Simulation summary

We ran GGA-PBEsol on α-Sn in Fd3̄m (under an applied pressure of 2 GPa) and found that its density of states within about 0.2 eV of the Fermi level is 0.052 states/eV per atom, its shear modulus (Hill average) is 21.84 GPa, its Young's modulus (Hill average) is 57.39 GPa, its elastic constant C11 is 71.76 GPa, its elastic constant C12 is 41.19 GPa and its elastic constant C44 is 27.74 GPa. In the lab, Sn (Fd-3m) at ambient pressure shows a C11 of 69 GPa (inelastic neutron scattering), a C12 of 33 GPa (inelastic neutron scattering data) and a C44 of 36.2 GPa (semiconducting form). In the lab, Sn (β (tetragonal), I41/amd) at ambient pressure shows a shear modulus of 20.6 GPa. In the lab, Sn (β, I41/amd) at ambient pressure shows a Young's modulus of 54 GPa. We ran PW91 on Ti₂CSn MAX phase (under uniaxial strain of +2% in the [0001] direction, other dimensions fixed) and found that its density of states within about 0.2 eV of the Fermi level is 0.483 states/eV per atom. We ran PBE+D3(BJ) on a free-standing 2D crystal of YInCl₂ (180°-twisted bilayer, Cl-on-Y stacking) and found that its density of states within about 0.2 eV of the Fermi level is 0.989 states/eV per atom and its binding energy of the two layers is 0.259 J/m². We ran DFT-LDA on Nb2AlC MAX phase in P63/mmc (on the lattice of Nb2GaC) and found that its density of states within about 0.2 eV of the Fermi level is 0.400 states/eV per atom. We ran PW91 on Ti₃Co₃GeSi₂ in P6̄2m (ε_biax = +1.6% in the (0001) plane) and found that its density of states within about 0.2 eV of the Fermi level is 0.870 states/eV per atom. When HfCu₂In in Fm3̄m is calculated with r2SCAN meta-GGA, the density of states within about 0.2 eV of the Fermi level is 0.292 states/eV per atom and the mean Fermi velocity is 8.002 10⁵ m/s. When TaAl in P-3m1 is calculated with r2SCAN meta-GGA, the density of states within about 0.2 eV of the Fermi level is 0.558 states/eV per atom and the mean Fermi velocity is 4.520 10⁵ m/s. When HfAg₂In in Fm3̄m is calculated with DFT-LDA, the density of states within about 0.2 eV of the Fermi level is 0.341 states/eV per atom, the mean Fermi velocity is 7.167 10⁵ m/s, the shear modulus (Hill average) is 30.63 GPa, the Young's modulus (Hill average) is 85.56 GPa, the elastic constant C11 is 146.8 GPa and the elastic constant C12 is 133.5 GPa. When NaMg₄Sc in F4̄3m (uniaxial strain ε = +2.4% along [111]) is calculated with GGA-PBEsol, the density of states within about 0.2 eV of the Fermi level is 0.880 states/eV per atom, the energy relative to the unstrained cell is 3.112 meV/atom and the uniaxial stress, positive in tension is 1.637 GPa. We ran optB86b-vdW on the (110) face of bunsenite (NiO) (t_film = 7.4 Å) (remark: not the ground state; doubtful) and found that its density of states within about 0.2 eV of the Fermi level is 0.680 states/eV per atom, its spin polarisation near the Fermi level is -20.13 % and its largest spin moment on one atom is 1.168 μB. When Ni₂SeO in P4/mmm (under an applied pressure of 5 GPa) is calculated with GGA-PBEsol, the density of states within about 0.2 eV of the Fermi level is 0.865 states/eV per atom and the mean Fermi velocity is 4.674 10⁵ m/s. When rock-salt ScN in Fm-3m (at 2 GPa) is calculated with GGA-PBEsol, the density of states within about 0.2 eV of the Fermi level is 0.030 states/eV per atom. We ran GGA-PBEsol on hexagonal MgB₂ (uniaxial strain ε = -0.5% along [112̄0]) and found that its density of states within about 0.2 eV of the Fermi level is 0.231 states/eV per atom, its mean Fermi velocity is 8.495 10⁵ m/s, its Drude plasma energy (mean over directions) is 7.137 eV, its resistivity times mean free path, ρλ (mean over directions) is 8.909 10⁻¹⁶ Ω m², its energy relative to the unstrained cell is 0.258 meV/atom and its uniaxial stress, positive in tension is -2.065 GPa. As measured, unstrained MgB2 (P6/mmm) has a plasma energy of 6.3 eV (in the basal plane, 295 K, ellipsometry and reflectivity). When ScAuGe in P6₃mc (-4.5% equibiaxial strain in (0001), other strain components zero) is calculated with GGA-PBEsol (remark: doubtful), the density of states within about 0.2 eV of the Fermi level is 0.186 states/eV per atom. We ran RPBE on a free-standing 2D crystal of ordered PtS₀.₅Te₀.₅ (180°-twisted bilayer, S-on-Te stacking) and found that its density of states within about 0.2 eV of the Fermi level is 0.473 states/eV per atom. We ran GGA-PBE on Zr₂VCN₂ in I4mm (fixed Ti₂VCN₂ cell) and found that its density of states within about 0.2 eV of the Fermi level is 0.400 states/eV per atom.